Simulation summary

According to r²SCAN+rVV10 shifted to the HSE06 gap, RbLuNiS3 [P21/m] has a computed absorption threshold measured from the band-gap energy of 0.20 eV, a threshold energy for direct absorption of 10 per micrometer of 1.88 eV and an ideal solar cell efficiency for a 0.5 μm thick absorber with direct absorption only of 22.5 %.
At the r²SCAN+U level, KSn2MoF8 [P-1] shows an average atomic basin volume of potassium from Bader analysis of 19.4 Å³, an average atomic basin volume of tin from Bader analysis of 22.0 Å³, an average atomic basin volume of molybdenum from Bader analysis of 13.0 Å³ and an average atomic basin volume of fluorine from Bader analysis of 15.0 Å³.
At the DFT-r2SCAN level, Sr2CaSbO6 [C2/m] shows a g(EF) of 0.65 per eV per atom.
At the r²SCAN+rVV10 level, TaN(11-20) [P-6m2] on top of tetragonal TaO2(100) shows a work per unit area to separate the interface into two free surfaces of 4.98 J m-2, a shortest interatomic distance across the interface of 2.11 Å and a ΔΦ (TaN relative to TaO2) of 0.293 eV.
According to HSE06+D3(BJ), Ca2GeI6 [R-3m] has a computed Eg^dir of 2.876 eV, a polycrystalline shear modulus in the Voigt-Reuss-Hill approximation of 10.04 GPa, a Hill-averaged Young's modulus of 25.35 GPa, an elastic stiffness coefficient c11 of 37.88 GPa, an elastic stiffness coefficient c12 of 10.59 GPa and an elastic stiffness coefficient c13 of 9.79 GPa.
According to r²SCAN+rVV10, Cs2Li2SrBr6 [C2/m] has a mean atomic volume of 36.5 Å³/atom.
According to DFT-r2SCAN, the (Al_{Ga}–Sn_{Ga}) defect complex in wurtzite gallium nitride has a pair binding energy (positive means attraction) for Al_{Ga}^0 + Sn_{Ga}^+1 -> (Al_{Ga}-Sn_{Ga})^+1 of 0.02 eV.
At the HSEsol level, MgLi2SiS4 [I-42m] shows a computed Eg^dir of 4.439 eV and a median of the energy distribution of optical transitions of 8.427 eV.
At the r²SCAN+rVV10 level, Fr3AuS2 [R-3c] shows a minimum Au–S interatomic distance of 2.32 Å and a minimum Fr–S interatomic distance of 3.54 Å.
At the SCAN level, KH [Fm-3m] shows a mean atomic volume of 22.2 Å³/atom. As measured, it has a volume of 23.15 Å³/atom (diffraction).
According to DFT-r2SCAN, Zn3BeSe4 [P-4m2] has a mean atomic volume of 21.3 Å³/atom.
At the r²SCAN+U and HSE06 level, Ba2VOF6 [Cc] shows a second-order elastic constant C46 of 1.3 GPa.
At the DFT-r2SCAN level, amorphous FeP alloy (atomic ratio Fe:P = 75:25) (remark: a learned potential made the glass; this method failed its lab check) shows a κ_lat at room temperature of 0.83 W m-1 K-1.
According to DFT-r2SCAN, La3ScO6 [R-3] has a second-order elastic constant C11 of 212 GPa, a second-order elastic constant C12 of 92.8 GPa, a second-order elastic constant C13 of 104 GPa, a second-order elastic constant C33 of 153 GPa, a second-order elastic constant C44 of 41.5 GPa and a second-order elastic constant C14 of -2.7 GPa.
At the r²SCAN+SOC level, K5Te3 [I4/m] (remark: The undoped crystal's own electrons and holes change the coefficient by 10 μV/K or more up to 10¹⁹ per cm³ at 300 K, up to 10²¹ at 600 K and up to 10²¹ at 900 K, and the second set's often at heavier doping and lower temperature too. Those values, of which some even have their sign reversed, hang on the gap, and on giving electrons and holes the same relaxation time. r2SCAN usually makes a gap too narrow. HSE06 gives these bands a gap of 0.75 eV; The holes are so heavy that they may hop rather than move in bands, which the calculation assumes) shows an intrinsic Saa(300 K) of 734 μV K⁻¹, an intrinsic Saa(600 K) of 482 μV K⁻¹, an intrinsic Saa(900 K) of 401 μV K⁻¹, an intrinsic c-axis thermopower at room temperature of -586 μV K⁻¹, an intrinsic c-axis thermopower at 600 K of -310 μV K⁻¹ and an intrinsic c-axis thermopower at 900 K of -214 μV K⁻¹.
According to r²SCAN+U, TiV2MoO6 [R3] has a phonon free energy at 50 K of 68 meV/atom, a phonon free energy at 100 K of 67 meV/atom, a phonon free energy at 200 K of 61 meV/atom, a phonon free energy at 298 K of 47 meV/atom, a phonon free energy at 600 K of -31 meV/atom and a phonon free energy at 1000 K of -190 meV/atom.
According to DFT-r2SCAN, rubidium 2-thiobarbiturate (RbC4O2N2H3S) [C2/m] has a ratio of bulk to shear moduli (K/G) of 2.67, a longitudinal sound velocity vL of 3.50 km s⁻¹, a transverse sound velocity of 1.75 km s⁻¹, a Debye velocity of 1.96 km s⁻¹, a TD of 249 K and a lower limit of lattice thermal conductivity of 0.71 W m-1 K-1.
At the DFT-r2SCAN level, La3AcH8 [Pm-3m] shows an optical reflectivity R at 450 nm of 15 %, an optical reflectivity R at 550 nm of 38 %, an optical reflectivity R at 633 nm of 37 % and an optical reflectivity R at 650 nm of 35 %.
At the r²SCAN+SOC level, mobile holes (h⁺) in BaSrZnP2 [Cmc21] (remark: The undoped crystal's own electrons and holes change the coefficient by 10 μV/K or more up to 10¹⁸ per cm³ at 900 K, and the second set's often at heavier doping and lower temperature too. Those values hang on the gap, and on giving electrons and holes the same relaxation time. r2SCAN usually makes a gap too narrow. HSE06 gives these bands a gap of 1.28 eV) shows a peak τ-scaled power factor σS²/τ at room temperature under the constraint abs(S) ≥ 100 μV K⁻¹ of 4.2 ×10¹⁰ W/(m K² s).
According to DFT-r2SCAN, CrMn5Fe2 [I4/mmm] has a g(EF) of 0.36 per eV per atom.
According to r²SCANh, AgNa4Cl5 [Immm] has a computed Eg^dir of 4.490 eV.
At the DFT-r2SCAN level, Fr2TlF3 [Cmcm] shows an energy above hull (E_hull) of 0.0 meV/atom, a calculated density of 7.30 g/cm^3 and a ΔEf with SOC of -2.452 eV/atom.
According to r²SCAN+SOC, electrons in RbCuC2 [P42/mmc] has a peak τ-scaled power factor σS²/τ at room temperature under the constraint abs(S) ≥ 100 μV K⁻¹ of 12 ×10¹⁰ W/(m K² s).
At the r²SCAN+DMFT at 600 K with a fixed double counting, paramagnetic level, Mg2FeCoGe2 [P-4m2] (double counting: fixed, bands: r2scan, kelvin: 600) shows an Eg (DMFT, paramagnetic) of 0.0 eV, a largest dynamically screened local magnetic moment along a single axis in the paramagnetic phase (DMFT) of 0.69 μB and a maximum DMFT instantaneous local moment √⟨m_z²⟩ of 1.91 μB.